Computed values

| Formula | Symmetry | System | Functional | Remark | Result | measured |
|---|---|---|---|---|---|---|
| Hg4TeSe2S | I-42m | electrons | r2SCAN with spin–orbit coupling | The undoped crystal's own electrons and holes change the coefficient by 10 μV/K or more up to 10¹⁸ per cm³ at 300 K, up to 10¹⁹ at 600 K and up to 10¹⁹ at 900 K, and the second set's often at heavier doping and lower temperature too. Those values hang on the gap, and on giving electrons and holes the same relaxation time. r2SCAN usually makes a gap too narrow. HSE06 gives these bands a gap of 0.03 eV | highest power factor over relaxation time (300 K) 1.1 ×10¹⁰ W/(m K² s); highest power factor over relaxation time (600 K) 2.8 ×10¹⁰ W/(m K² s); highest power factor over relaxation time (900 K) 5.4 ×10¹⁰ W/(m K² s) | - |
| cubic Zn13Yb | Fm-3c, No. 226 | - | DFT-r2SCAN | metallic, and in good metals electrons carry most of the heat | bulk over shear modulus 1.78; longitudinal sound speed 4.45 km/s; transverse sound speed 2.52 km/s; mean sound speed 2.81 km/s; Debye temperature 336 K; minimum lattice thermal conductivity 0.85 W/(m K) | - |
| tetragonal Pd4MgCa3 | P4/mmm, No. 123 | - | DFT-r2SCAN | - | plasma frequency 4.99 eV; rms Fermi velocity 7.43 ×10⁵ m/s; resistivity times mean free path 15.8 ×10⁻¹⁶ Ω m²; lowest plasma frequency 4.80 eV; highest plasma frequency 5.08 eV; resistivity times mean free path along best axis 14.5 ×10⁻¹⁶ Ω m² | - |
| orthorhombic Pd2Ti3Si3 | Cmcm, No. 63 | - | DFT-r2SCAN | - | states at the Fermi level per eV per atom of its element (Ti 3d) 1.23; states at the Fermi level per eV per atom of its element (Pd 4d) 0.21; states at the Fermi level per eV per atom of its element (Si 3p) 0.17 | - |
| YCuS2 | R-3m | - | r2SCAN+rVV10 | - | volume 25.1 Å³/atom | YCuS2 (Pnma): volume 21.06 Å³/atom (diffraction) |
| BaAl4S7 | Pmn21 | - | r2SCAN+rVV10 | - | density 2.89 g/cm³; energy above competing phases 1 meV/atom; cohesive energy 4.77 eV/atom | - |
| rutile GeO2 | P4_2/mnm, No. 136 | complex formed by a F-for-O substitution and H in an interstitial position | DFT-HSE06 | shallow levels aren't counted | only stable charge 2 e | - |
| Y3Sb5O12 | I-43m | - | DFT-HSE06 | - | computed least direct gap 4.26 eV; computed band gap with spin-orbit coupling 4.23 eV; computed least direct gap with spin-orbit coupling 4.25 eV | - |
| V2H on β-Ga2O3(100) | - | - | DFT-r2SCAN | - | interface energy -1.17 J/m² | - |
| tetragonal Au2SiTe4 | I-42m, No. 121 | - | r2SCAN+rVV10 | - | absorption of a small sphere in water (400 to 700 nm) 13 μm²/μm³; absorption of a small sphere in water (700 to 1350 nm) 15 μm²/μm³ | - |
| half-Heusler LiZnP(110) on a cubic GaN(110) substrate | - | - | r2SCAN+rVV10 | - | work of separation 1.01 J/m²; shortest distance across 1.96 Å; interface dipole -0.210 eV | - |
| PtTe2 on c-BN(110) | - | - | r2SCAN with HSE06 band edges | this method failed its lab check | electron barrier 2.30 eV; hole barrier 3.48 eV | - |